Calculated properties

* tetragonal Co1 H5 Zr2 (space group P4/ncc): r²SCAN calculated Eg 0.00 eV
* Ti2WCu4Al (space group P21/m): HSE calculated Eg 0.00 eV
* tetragonal Be5 Pt1 Te6 (space group P4₂/mmc): HSE calculated Eg 0.76 eV
* monoclinic Ac2 Hf1 Mg1 S6 (space group P2₁/c): r²SCAN calculated Eg 2.49 eV
* orthorhombic ordered Cd₀.₇₅Hg₀.₂₅Te (space group Fmm2): HSE calculated Eg 1.09 eV [measured: Cd0.75Hg0.25Te (alloy, F-43m): optical gap = 1.15 eV (film, electrodeposited as x = 0.72, annealed at 300 C with Hg loss, optical absorption)]
* orthorhombic Mg2 Ni1 O4 (space group Cmmm): HSE calculated Eg 2.95 eV
* orthorhombic C2 Ta1 Y1 (space group Pnma): HSE calculated Eg 0.00 eV
* hexagonal gallium iodate (space group P6₃): HSE calculated Eg 4.91 eV [measured: optical gap = 3.94 eV (at an unstated temperature, by optical measurement)]
* orthorhombic Ce1 S4 Sb1 Tl2 (space group Imma): HSE calculated Eg 0.85 eV
* orthorhombic Rh5 Sn1(010) (space group Cmmm), 11.6 Å film: DFT-LDA calculated Eg 0.00 eV
* trigonal Ca1 O6 Pd1 Se1 (space group P312): HSE calculated Eg 3.45 eV
* monoclinic In1 S4 Sb1 (space group P2/m): rVV10 calculated Eg 0.19 eV